Calculated properties

r2SCAN+rVV10 shifted to the HSE06 gap run on orthorhombic cesium palladium antimonide Cs2PdSb2 in No. 63 finished: n(0) = 3.01, high-frequency relative permittivity = 9.08, real part of the complex refractive index at 589 nm = 3.12, Δn(λ → ∞) = 0.187, Δn at 589 nm = 0.423, direct absorption edge (α = 1 μm⁻¹) = 1.47 eV
r2SCAN shifted to the HSE06 gap run on GeO2 in I-42d finished: n(0) = 1.60, high-frequency relative permittivity = 2.55, real part of the complex refractive index at 589 nm = 1.61, Δn(λ → ∞) = 0.028, Δn at 589 nm = 0.028, constringence = 51; vs observed: GeO2 (P42/mnm): electronic permittivity = 4.1 (in the basal plane); GeO2 (amorphous): refractive index = 1.62; GeO2 (hexagonal, P3121): size of the birefringence = 0.04
r2SCAN+rVV10 shifted to the HSE06 gap run on tetragonal Cd4AsTe2I in No. 121 finished: n(0) = 2.65, high-frequency relative permittivity = 7.02, real part of the complex refractive index at 589 nm = 2.96, Δn(λ → ∞) = 0.008, Δn at 589 nm = 0.053, direct absorption edge (α = 1 μm⁻¹) = 1.56 eV
r2SCAN shifted to the HSE06 gap run on cubic ordered In0.75Al1.25O3 in No. 230 finished: n(0) = 1.85, high-frequency relative permittivity = 3.41, real part of the complex refractive index at 589 nm = 1.87, constringence = 42, direct absorption edge (α = 1 μm⁻¹) = 4.82 eV, calculated optical absorption onset relative to E_g = 0.61 eV
r2SCAN shifted to the HSE06 gap run on triclinic NaSn(BF4)F2 in No. 1 finished: n(0) = 1.53, high-frequency relative permittivity = 2.35, real part of the complex refractive index at 589 nm = 1.55, Δn(λ → ∞) = 0.031, Δn at 589 nm = 0.036, constringence = 37
r2SCAN+U shifted to the HSE06 gap run on monoclinic Mn(SO4)Cl in No. 15 finished: n(0) = 1.92, high-frequency relative permittivity = 3.70, real part of the complex refractive index at 589 nm = 2.04, Δn(λ → ∞) = 0.376, Δn at 589 nm = 0.504, direct absorption edge (α = 1 μm⁻¹) = 2.66 eV
r2SCAN+U shifted to the HSE06 gap run on Sr2HfMoO6 in P21/c finished: n(0) = 2.20, high-frequency relative permittivity = 4.83, real part of the complex refractive index at 589 nm = 2.01, Δn(λ → ∞) = 0.079, Δn at 589 nm = 0.449, direct absorption edge (α = 1 μm⁻¹) = 1.80 eV
r2SCAN shifted to the HSE06 gap run on orthorhombic BaAuSeF in No. 67 finished: n(0) = 2.38, high-frequency relative permittivity = 5.67, real part of the complex refractive index at 589 nm = 2.57, Δn(λ → ∞) = 0.192, Δn at 589 nm = 0.277, direct absorption edge (α = 1 μm⁻¹) = 2.42 eV
r2SCAN+rVV10 shifted to the HSE06 gap run on tetragonal Cs2ReOCl5 in No. 107 finished: n(0) = 1.81, high-frequency relative permittivity = 3.26, real part of the complex refractive index at 589 nm = 1.85, Δn(λ → ∞) = 0.043, Δn at 589 nm = 0.052, direct absorption edge (α = 1 μm⁻¹) = 4.14 eV
r2SCAN shifted to the HSE06 gap run on GeF3 in Fm-3m finished: n(0) = 1.53, high-frequency relative permittivity = 2.34, real part of the complex refractive index at 589 nm = 1.55, constringence = 33, direct absorption edge (α = 1 μm⁻¹) = 5.81 eV, calculated optical absorption onset relative to E_g = 0.65 eV
r2SCAN+rVV10 shifted to the HSE06 gap run on cubic K2SiCl6 in No. 225 finished: n(0) = 1.73, high-frequency relative permittivity = 2.99, real part of the complex refractive index at 589 nm = 1.75, constringence = 49, direct absorption edge (α = 1 μm⁻¹) = 5.03 eV, calculated optical absorption onset relative to E_g = 0.73 eV
r2SCAN+U shifted to the HSE06 gap run on orthorhombic K3VSi2O7 in No. 63 finished: n(0) = 1.66, high-frequency relative permittivity = 2.76, real part of the complex refractive index at 589 nm = 1.68, Δn(λ → ∞) = 0.036, Δn at 589 nm = 0.043, constringence = 47